First-principles data

Compound	Space group	System	Method	Magnetization M [μ_B/atom]	experiment
LiTi3Se6	P-3m1	-	r2SCAN+rVV10	0.09	-
Mg2 Ti3	R-3m, No. 166	under biaxial strain of -0.8% in the (0001) plane	r2SCAN meta-GGA	0.43	-
MnNi6Al	P4/mmm	-	r2SCAN meta-GGA	0.81	MnNi6Al (alloy, Pm-3m): saturation moment per atom = 0.4662 μB (vibrating sample magnetometer down to 4.2 K)
Fe1 In1 V6	Pm-3, No. 200	-	r2SCAN meta-GGA	0.13	-
Co3 In2 O8	C2/m, No. 12	-	HSE12	0.08	-
SrPuO4	R-3m	-	MS-B86bl	0.33	-
Hf12 Li3 Mg1 N16	C2/m, No. 12	-	r2SCAN meta-GGA	0.00	-
YCr5Fe7	Imm2	-	r2SCAN meta-GGA	1.02	-
Li2USe3	Cmmm	-	r2SCAN meta-GGA	0.00	-
Ba1 Co1 O6 Si1	P312, No. 149	with the lattice vectors of BaIrSiO6	HSE06 hybrid DFT	0.33	-
Sr2PaNpO6	P21/c	-	r2SCAN+U	0.40	-
Al1 Cr1	Fd-3m, No. 227	under biaxial strain of +3% in the (110) plane	WC	0.00	-